First-principles data

[r²SCAN+rVV10] W3Pt2Ni intermetallic (P4/mmm): volume = 14 Å³ per atom
[SOGGA11] Si7Ge2Sn5 (R3m): volume = 25 Å³ per atom
[PET-OMat-S+D3(BJ) (machine-learned potential)] Ba3Se2Te (P-3m1): volume = 38 Å³ per atom
[r²SCAN] LaYSc2 (Fm-3m): volume = 30 Å³ per atom
[r²SCAN] Co4Ga intermetallic (I4/m), FM ordering (remark: doubtful): volume = 11 Å³ per atom
[SevenNet-0 (machine-learned potential)] barium copper gold arsenide (Ba4CuAuAs2) (P4/nmm), 2:2 superlattice: volume = 32 Å³ per atom
[r²SCAN+U] Rb2NpF7 (C2/c): volume = 16 Å³ per atom
[r²SCAN] CrIr8 intermetallic (I4/mmm): volume = 14 Å³ per atom
[r²SCANh] bismuth orthoniobate (Cc): volume = 14 Å³ per atom [expt.: BiNbO4 (P-1): volume 13.55 Å³/atom (diffraction)]
[r²SCAN] Sr2HfNbO6 (P4/mmm): volume = 14 Å³ per atom
[GGA-PBEsol] Nb2TaMo6 (C2/m), -1.5% uniaxial strain along [100]: volume = 16 Å³ per atom
[r²SCAN] lithium gold gallium germanide (Li2Au2GaGe) (P-6m2): volume = 16 Å³ per atom
[r²SCAN] Sc2CS (R-3m): volume = 15 Å³ per atom
[r²SCAN] In4Al2N3As3 (P3m1): volume = 20 Å³ per atom
[r²SCAN] platinum gallium germanide (PtGaGe) (F-43m): volume = 18 Å³ per atom
[r²SCAN] barium tin oxide (BaSn2O5) (P-1), without spin polarization: volume = 15 Å³ per atom
[GGA-PBEsol] Ga2AlAsN2 (P3m1): volume = 14 Å³ per atom
[r²SCAN] yttrium rhodium carbide (YRh3C) (Pm-3m): volume = 14 Å³ per atom
[r²SCAN+rVV10] La3Sb2O (Pnma): volume = 30 Å³ per atom
[r²SCAN] yttrium zirconium nickel silicide (YZrNi2Si2) (Pmn2_1): volume = 16 Å³ per atom
[WC] CsRbH2Se2 (P1): volume = 30 Å³ per atom
[r²SCAN+rVV10] pentatitanium trisilicide (P6_3/mcm): volume = 15 Å³ per atom [expt.: volume 15.57 Å³/atom (diffraction)]
[GGA-PBEsol] KInP2S7 (C2), at 1 GPa: volume = 24 Å³ per atom [expt.: KInP2S7 (C2) at ambient pressure: volume 24.74 Å³/atom (diffraction)]
[r²SCAN] yttrium zinc phosphide (YZn2P2) (P-3m1): volume = 18 Å³ per atom
[HSE] La3Y3Li3Mg2Al (Imm2): volume = 28 Å³ per atom
[r²SCAN+rVV10] GaSn3As5 (Cm): volume = 23 Å³ per atom
[GFN1-xTB (tight binding)] 2H-tungsten(IV) selenide (P6_3/mmc), +4.5% (0001) biaxial strain: volume = 20 Å³ per atom [expt.: unstrained WSe2 (P63/mmc): volume 20.26 Å³/atom (diffraction)]
[DFT-LDA] Sc3ZnAl2 intermetallic (P4/mmm): volume = 18 Å³ per atom
[r²SCAN] Sc3Fe intermetallic (Cmcm): volume = 21 Å³ per atom
[r²SCAN] La6CuAg5 (Cmmm): volume = 27 Å³ per atom
[r²SCAN] BaZn4Ga2 intermetallic (Cmmm): volume = 20 Å³ per atom
[r²SCAN+D3(BJ)-ATM] YCu2Sn2 intermetallic (P4/nmm), -1% (001) biaxial strain: volume = 20 Å³ per atom